DFT results

When hexagonal CsSnAs (P63mc) is calculated with PET-MAD-S 1.6 (machine-learned potential), the energy of formation is -0.49 eV per atom. We ran r2SCAN+rVV10 on CsCd4As3 (P4/mmm) and found that its net moment is 0.00 μB per atom. We ran r2SCAN with independent particles and HSE06's gap, where absorption reaches 1 per μm on monoclinic Ba3CaMoO7 (P2/m) (remark: 0.37 eV above the gap) and found that its photon energy at which absorption reaches 1 per μm is 3.33 eV. We ran DFT-r2SCAN on trigonal ordered Mg1.25Hg0.75F3 (P-31m) and found that its volume is 16.6 Å³ per atom. When LaNbO4 (P-4m2) is calculated with HSE03, the calculated smallest direct gap is 3.101 eV. When LaNbO4 (C2/c) is measured, the optical gap is 4.35 eV (from a fit that allows for excitons, at an unstated temperature, by diffuse reflectance, on a powder). We ran DFT-r2SCAN on tetragonal K2MoO3F (I4mm) and found that its density is 3.87 g/cm³, its energy above competing phases is 51 meV/atom, its cohesive energy is 4.77 eV/atom and its states at Fermi level is 0.11 per eV per atom. We ran DFT-r2SCAN on monoclinic Ca(SCN)2 (C2/m) and found that its calculated band gap is 3.13 eV. When zinc-blende InP (F-43m) (uniaxial strain ε = +0.75% along [001]) is calculated with DFT-HSE06, the calculated band gap is 1.25 eV. Measurements on unstrained InP (F-43m) find a band gap of 1.35 eV (300 K). We ran optB86b-vdW on Tl2PdSe2 (Pbam) and found that its energy of formation is -0.36 eV per atom. We ran DFT-PBEsol on rock-salt LaSb (Fm-3m) (-3% biaxial strain in the (001) plane) (remark: doubtful) and found that its resistivity from phonons at 300 K (in the basal plane) is 30.83 μΩ cm, its resistivity from phonons at 300 K (along c) is 38.75 μΩ cm, its electron-phonon coupling constant λ is 0.090 and its electrons' mean free path at 300 K is 27.53 nm. We ran DFT-PBEsol on sulvanite-type Cu3TaTe4 and found that its volume is 25.2 Å³ per atom. When orthorhombic Ga2AlP3 (Cmc21) is calculated with DFT-HSE06, the calculated least direct gap is 2.51 eV.